DFT results

Compound & Symmetry & System & Functional & Remark & Result & experiment \\
\hline
FeNi3Zn & No. 12 & - & DFT (r2SCAN) & - & ωp 5.33 eV; rms band velocity at the Fermi level 4.59 ×10⁵ m/s; ρ0 × λ 10.6 ×10⁻¹⁶ Ω m²; lowest Drude plasma frequency 5.04 eV; ωp,max 5.57 eV; ρ × λ (best axis) 9.07 ×10⁻¹⁶ Ω m² & - \\
cubic titanium disulfide & - & - & DFT (r2SCAN) & - & average Bader volume per Ti atom 8.7 Å³; average Bader volume per S atom 25.2 Å³ & - \\
PbSbSc2 & No. 63 & - & DFT (r2SCAN) & - & incompressibility 68 GPa & - \\
AlAsGa4N4 & No. 119 & under 5 GPa & hybrid DFT (HSE06) & - & theoretical band gap Eg 0.00 eV & - \\
BrHIY & No. 186 & +1% uniaxial deformation along [0001] & HSE06+D3 & - & avg. transverse strain εT -0.031 % & - \\
O5SiW & No. 15 & (1 0 -1) slab, terminated by half a layer of SiO, with O beneath, from the bulk band edges & hybrid DFT (HSE06) & - & VBM depth below vacuum 10.23 eV & - \\
Ba2ZnN2 & I4/mmm & Zn on Ba's site & r2SCAN with HSE06 band edges & - & ZPL energy for electron capture by the +2 charge state 0.65 eV; structural relaxation energy after a defect of charge +2 captures an electron 0.46 eV; mean phonon energy ħω for electron capture at q = +2 70 meV; classical NMP barrier (e⁻ capture, initial charge state +2) 0.02 eV & - \\
Li23Sr6 & Fm-3m & (100) surface, ending in half a plane of Li over 4 Li and Sr and, on the other side, ending in half a plane of Li over Li3Sr4 & DFT (r2SCAN) & - & average surface energy 0.49 J/m²; directionally averaged mean tensile surface stress f 0.1 N/m & - \\
gamma-nickel orthosilicate & - & - & r2SCAN+D4 & - & elastic modulus C33 391 GPa; elastic modulus C44 106 GPa; elastic modulus C66 106 GPa & C44 = 106 GPa (single crystal, 293 K, Brillouin spectroscopy) \\
AgGaSe4Si & No. 82 & gallium-on-silicon antisite, optimal growth conditions for forming the defect & r2SCAN+rVV10 with HSE06 band edges & further charges may be stable & formation energy in the -1 charge state with the Fermi level at the valence band maximum 1.16 eV & - \\
lithium orthotantalate & No. 13 & neutral lithium-site vacancy (site 4 of 6), simulation box of 48 atoms & TASK & - & total spin moment per cell 1 Bohr magnetons; maximum atom-resolved spin moment 0.360 Bohr magnetons & - \\
C4TaTi4 & No. 87 & (0 0 1) slab, C4TaTi4-terminated, with C4TaTi4 beneath & DFT (r2SCAN) & - & out-of-plane displacement of outer carbon atoms (positive away from the slab centre) 0.07 angstrom; out-of-plane displacement of outer titanium atoms (positive away from the slab centre) -0.07 angstrom; out-of-plane displacement of outer tantalum atoms (positive away from the slab centre) -0.18 angstrom & - \\
CrGa2S4 & No. 2 & - & r2SCAN+rVV10 & - & occupied S 3p band center relative to the valence band maximum -4.81 eV & - \\
La2Pt5B2 & P4/mmm & (001) surface & DFT (LDA) & - & surface energy 1.01 J/m² & - \\
Ba4S2SeTe & No. 10 & - & GW (G0W0@r2SCAN) & - & theoretical band gap Eg 3.27 eV & - \\
AgSr2Te3 & No. 63 & - & r2SCAN+rVV10 & - & electric field gradient Vzz at Ag 1.99 ×10²¹ V/m²; silver electric field gradient (EFG) asymmetry parameter 0.52 & - \\